With r2SCAN meta-GGA, we obtain for B2PN (R3m, no. 160) a calculated direct gap Eg,dir of 1.623 eV. Calculations on Nb2Pt2S7Te (Pm) with HSEsol yield a calculated direct gap Eg,dir of 0.845 eV. With M08-HX, we obtain for In3Al2B3P8 (P222, no. 16) ((010) in-plane biaxial strain of +1%) a calculated direct gap Eg,dir of 3.253 eV. With LAK, we obtain for BeZnHg3Te5 (Pm, no. 6) ((001) in-plane biaxial strain of -3%) a calculated direct gap Eg,dir of 0.311 eV. With GW (G0W0 from HSE06), we obtain for BP (boron monophosphide) (P-6m2, no. 187) (-3% uniaxial strain parallel to [1-100]) a calculated direct gap Eg,dir of 1.353 eV. In experiments on BP (F-43m), the smallest direct gap is 4.25 eV (film, photo- and electroreflectance). With PBEsol+D3(BJ), we obtain for InGaSSe (P3m1, no. 156) ((0001) in-plane biaxial strain of -0.75%) a calculated direct gap Eg,dir of 0.630 eV. Calculations on SnPt3S8 (C2/m, no. 12) with GLLB-SC yield a calculated direct gap Eg,dir of 1.534 eV. Calculations on GaAl2N3 (P3m1, no. 156) (-1% uniaxial strain parallel to [0001]) with GGA-PBEsol yield a calculated direct gap Eg,dir of 3.013 eV. As measured, GaAl2N3 (alloy, P63mc) has a band gap of 4.87 eV (film, optical transmittance and reflectance).